Computed values

Q: What does HSE06 + SOC give for mobile holes (h⁺) in Mg3Al2N4 (space group C2/c)?
A: The Seebeck coefficient at 300 K (doping 1e+18 per cm³) is 658 μV/K, the Seebeck coefficient at 300 K (doping 1e+19 per cm³) is 460 μV/K, the Seebeck coefficient at 300 K (doping 1e+20 per cm³) is 263 μV/K and the Seebeck coefficient at 300 K (doping 1e+21 per cm³) is 91 μV/K.

Q: What does hybrid DFT (HSE06) give for Mg_Al–O_N in 2H-aluminium nitride (remark: shallow levels aren't counted)?
A: The highest stable charge is 1 e and the lowest stable charge is 0 e.

Task: estimate the DFT (r2SCAN) result for Ba2Pd4AgSb3 (space group P-4m2).
Answer: electrons per atom (filled shells, Ba 5p) 6.0, band centre from the Fermi level (filled shells, Ba 5p) -13.40 eV, electrons per atom (filled shells, Pd 4d) 9.4, band centre from the Fermi level (filled shells, Pd 4d) -2.92 eV, electrons per atom (filled shells, Ag 4d) 9.9 and band centre from the Fermi level (filled shells, Ag 4d) -4.57 eV

Q: What does DFT (r2SCAN) give for TiRhPtGa (space group I-4m2)?
A: The states at Fermi level with spin-orbit coupling is 0.20 per eV per atom.

Q: What does DFT (r2SCAN) give for Ti3TaRu4 (space group I4/mmm)?
A: The elastic constant (C11) is 392 GPa, the elastic constant (C12) is 194 GPa, the elastic constant (C13) is 137 GPa, the elastic constant (C33) is 454 GPa, the elastic constant (C44) is 98.8 GPa and the elastic constant (C66) is 158 GPa.

Task: estimate the DFT (r2SCAN) result for BaB4O6F2 (space group Cc).
Answer: nearest neighbours (B–O) 1.35 Å, nearest neighbours (B–F) 1.45 Å and nearest neighbours (Ba–F) 2.65 Å

Task: estimate the SevenNet-0 (machine-learned potential) result for MgGeAl2In2O8 (space group Cm) (remark: doubtful: it relaxed to a cell whose proportions differ from the given one's by over 8%).
Answer: energy of formation -2.05 eV per atom

Q: What does r2SCAN with HSE06 band edges give for S_Se in Zn2SeS (space group R3m) (under the most favorable growth conditions for the defect)?
A: The formation energy with Fermi level in mid gap is 0.02 eV.

Q: What does DFT (r2SCAN) give for TiCuGeSi (space group P4/nmm)?
A: The elastic constant (C11) is 236 GPa, the elastic constant (C12) is 111 GPa, the elastic constant (C13) is 85.2 GPa, the elastic constant (C33) is 193 GPa, the elastic constant (C44) is 104 GPa and the elastic constant (C66) is 113 GPa.

Task: estimate the r2SCAN+D3(BJ) result for C13H10N4O5 (space group C2) (-3% biaxial strain in the (010) plane) (remark: doubtful).
Answer: mean electron mass 3.67 electron masses

Q: What does DFT (r2SCAN) give for YMg5In6 (space group Immm)?
A: The elastic constant (C44) is 23.6 GPa, the elastic constant (C55) is 27.0 GPa and the elastic constant (C66) is 18.6 GPa.

Task: estimate the r2SCAN+rVV10 shifted to the HSE06 gap result for Ge3SiTe4 (space group Pmn2_1).
Answer: refractive index at long wavelengths 7.29, electronic permittivity 53.2, refractive index at 589 nm 3.66, birefringence at long wavelengths 2.611, birefringence at 589 nm 3.984 and onset of direct absorption at 1 per μm 0.55 eV

Q: What does HISS give for Mg3ZnS3Te (space group R3m)?
A: The mean electron mass is 0.30 electron masses.

Task: estimate the r2SCAN shifted to the HSE06 gap result for Nb2S2ICl (space group Imm2).
Answer: refractive index at long wavelengths 3.02, electronic permittivity 9.12, refractive index at 589 nm 3.43, birefringence at long wavelengths 0.261, birefringence at 589 nm 1.716 and onset of direct absorption at 1 per μm 0.92 eV

Q: What does r2SCAN shifted to the HSE06 gap give for orthorhombic zirconium tungstate phosphate?
A: The onset of direct absorption at 1 per μm is 5.38 eV, the calculated onset above band gap is 0.09 eV, the onset of direct absorption at 10 per μm is 5.84 eV, the direct absorption at 589 nm is 0.00 per μm and the efficiency of an ideal solar cell 0.5 μm thick by direct absorption is 0.0 %.

Task: estimate the r2SCAN+U result for iron(III) phosphate-II.
Answer: shear modulus 72.9 GPa, Young's modulus 180 GPa, Poisson ratio 0.23, density 3.85 g/cm³, hydrostatic bulk modulus 104 GPa and universal anisotropy index 0.35
As measured, it has a density of 3.86 g/cm³ (ε, average of three determinations, metastable high-pressure phase, crystal structure) and a bulk modulus of 104 GPa (high-pressure neutron powder diffraction).